Computed values

When Zn11CaSi (C2/m) is calculated with DFT (r2SCAN), the ε′(633 nm) is -21 and the ε2 at 633 nm is 38.
When NiHf3C (Cmcm) is calculated with DFT (r2SCAN), the ρ is 12.56 g/cm3, the ΔE vs. competing phases is 10 meV atom⁻¹, the crystal binding energy relative to isolated atoms is 6.93 eV atom⁻¹ and the electronic density of states at the Fermi level N(EF) is 0.62 per eV per atom.
When MoSnCrO6 (P42nm) is calculated with r2SCAN+U and HSE06, the largest squared electromechanical coupling factor for thickness-shear vibration is 0.2 %, the largest effective transverse piezoelectric coefficient of a clamped film is 0.29 C/m2 and the highest piezoelectric harvester figure of merit is 0.48 GPa.
When Ga4AgPd3Ca2 (P-4m2) (+1% isotropic strain within the (001) plane) is calculated with DFT (PBEsol) (remark: doubtful), the strain energy is 0.473 meV atom⁻¹.
We ran DFT (r2SCAN) on Pb3Zn3S2Se4 (P-3m1) and found that its ρ is 7.237 g/cm3, its mean nearest-neighbour distance is 2.803 Å, its unit-cell parameter a is 3.983 Å, its length of lattice vector c is 20.00 Å and its average of the 6 shortest interatomic distances from the Zn site is 2.722 Å.
In the lab, MgTe (F-43m) shows a band gap of 3.6 eV. When NiAs-type MgTe (P63/mmc) is calculated with r2SCAN+rVV10, the calculated Eg (direct) is 2.79 eV.
When AlLa3O6 (Cmc21) is calculated with DFT (r2SCAN) (remark: without LO-TO splitting), the highest optical phonon frequency at Γ is 717 cm-1.
We ran r2SCAN+U on Co3Sn(PO4)4 (Pm) and found that its C44 is 53.9 GPa, its C55 is 48.9 GPa, its C66 is 39.7 GPa, its C15 is 0.5 GPa, its C25 is 0.0 GPa and its C35 is 7.6 GPa.
Measurements on AuTa3 (Pm-3n) find a volume of 17.78 Å³/atom (diffraction). We ran PET-OMat-S (machine-learned potential) on A15 AuTa3 (Pm-3n) and found that its cell volume per atom is 17.9 Å3/atom.
We ran DFT (r2SCAN) on Th2InFeAsO5 (P21/m) and found that its net magnetic moment μ is 0.00 μ_B/atom.
When Cu vacancy in CaCu2S2 (P-3m1) is calculated with r2SCAN with HSE06 band edges, the E(0/−1) - E_VBM is 0.07 eV and the E_CBM - E(0/−1) is 2.35 eV.
We ran DFT (r2SCAN) on Bi2Pd9Hf (P4/mmm) and found that its cell volume per atom is 16.8 Å3/atom.
We ran hybrid DFT (HSE06) on K2SbSO4F3 (P212121) and found that its calculated Eg (direct) is 6.28 eV, its calculated E_gap with SO coupling is 6.19 eV and its calculated minimum direct band gap with spin-orbit coupling is 6.22 eV.
When amorphous Zr59Y35Ti6 oxide is calculated with r2SCAN+rVV10 (remark: a learned potential made the glass), the mass density is 5.331 g/cm3, the E is 133 GPa, the mean coordination of the cations is 6.49, the mean bond distance is 2.190 Å and the formation energy is -3.72 eV atom⁻¹.
Experimentally, unstrained TaLiO3 (R3c) has a refractive index of 2.176 (single crystal, n0). We ran HSE06+BSE on LiNbO3-type TaLiO3 (+2.25% [0001]/[11-20] shear strain) and found that its exciton binding energy (lowest direct state) is 0.513 eV and its index of refraction n at a wavelength of 589 nm accounting for electron-hole attraction is 2.291.
When germanium replacing antimony in PtFeTi2Sb2 (I-42d) (in the growth regime where the defect forms most readily) is calculated with r2SCAN with HSE06 band edges, the ΔEf(q = 0) with the Fermi energy at the VBM is 0.89 eV and the ΔEf(q = -1) with the Fermi energy at the VBM is 1.04 eV.
We ran r2SCAN+rVV10 on ZrCu2Se3 (P21/m) and found that its C44 is 26.2 GPa, its C55 is 17.7 GPa, its C66 is 14.6 GPa, its C15 is 5.4 GPa, its C25 is 8.9 GPa and its C35 is 20.1 GPa.
We ran DFT (r2SCAN) on Al3MnSc3Si2 (P-62m) and found that its K0 is 102 GPa.
We ran DFT (r2SCAN) on LiLa2TaO6 (P21/c) and found that its cell volume per atom is 12.9 Å3/atom.
When Zr4Sn3HfN2 (Fmmm) (at the lattice parameters of HfTi3Zr4N2) is calculated with MACE-MPA-0 (machine-learned potential) (remark: without LO-TO splitting), the highest optical phonon frequency at Γ is 612 cm-1.
We ran DFT (r2SCAN) on WIr31 (Pm-3m) and found that its K0 is 377 GPa.
When a cubic cadmium sulfide (100)/tetragonal silver gallium sulfide (101) junction is calculated with r2SCAN+rVV10, the work of separation is 0.669 J/m², the d_min (film–substrate) is 2.40 Å and the interface dipole potential is -0.269 eV.
Experiment gives FeF2 (P42/mnm) a = 4.696, c = 3.308 Å (rutile, single crystal, 298 K, single-crystal X-ray diffraction). When rutile FeF2 (P42/mnm) is calculated with optB88-vdW, the unit-cell parameter a is 4.678 Å and the length of lattice vector c is 3.347 Å.
When a dilute Sn impurity in Cu7Ni (Fm-3m) is calculated with DFT (r2SCAN) (remark: it replaces Cu; with a chemical potential of 0.0 eV for the replaced atom), the ΔH_sol (elemental solute reference) is 0.23 eV.